Computed values

[r²SCAN+rVV10 shifted to the HSE06 gap] GdErH₂I₄ [P-6m2]: n⊥c (λ = 589 nm) = 2.32, refractive index along the c axis at 589 nm = 2.30
[DFT (r2SCAN)] MoO₃ [P6₃]: lowest zone-center optical phonon frequency (negative if imaginary) = 155.4 cm^-1
[r²SCAN+rVV10] Ta2CrB2 [P4/mbm]: formation enthalpy = -0.75 eV/atom
[a hybrid's calculation of manganese's light (HSE06 ΔSCF on r²SCAN+U's structure, scaled to measurement)] NiAs-type MgSe: Mn²⁺ emission energy = 1.88 eV
[DFT (r2SCAN)] CaNbF6 [C2/m]: Curie transition temperature = 0.85 K, MFA critical temperature Tc = 1.2 K, Curie–Weiss θ = 1.2 K, magnon bandwidth = 1.1 meV, magnon stiffness = 2.6 meV Å², exchange stiffness constant Aex = 0.01 pJ/m
[DFT (r2SCAN)] Ti₄CoIr [P4/mmm]: bulk modulus K = 164 GPa
[r²SCAN+rVV10] V₂Te₃Se [Pm]: C44 = 17.2 GPa, C55 = 12.9 GPa, C66 = 40.9 GPa, C15 = 4.0 GPa, C25 = -6.8 GPa, C35 = -0.8 GPa
[PET-MAD-S 1.6 (machine-learned potential)] Li₂RaGeTe₄ [I-42m]: elastic stiffness constant C44 = 9.27 GPa, maximum phonon frequency at Γ (simulation cell) = 280.6 cm^-1, νH = 0.312, isotropic aggregate VP = 2.790 km s⁻¹, isotropic aggregate VS = 1.458 km s⁻¹, θD from elastic constants = 149.9 K
[r²SCAN+rVV10] KBa₂PaS₅ [Immm]: protactinium 5f band centre (filled states only, valence band top at zero) = -1.36 eV, number of electrons in occupied 3p states per S atom = 4.9, sulfur 3p band centre (filled states only, valence band top at zero) = -1.66 eV
[DFT (r2SCAN)] Zr₆N₇ [Cmcm], (130)-oriented surface: work function = 2.27 eV
[r²SCAN+U] Sr₂La₆Cu₃IrO₁₆ [C2/m]: mean atoms-in-molecules (AIM) charge on Sr = 1.58 e, mean atoms-in-molecules (AIM) charge on La = 2.11 e, mean atoms-in-molecules (AIM) charge on Cu = 1.17 e, mean atoms-in-molecules (AIM) charge on Ir = 1.69 e, mean atoms-in-molecules (AIM) charge on O = -1.31 e
[DFT-PBEsol] Pd₂Cu₃In₃ [P-62m]: formation enthalpy = -0.17 eV/atom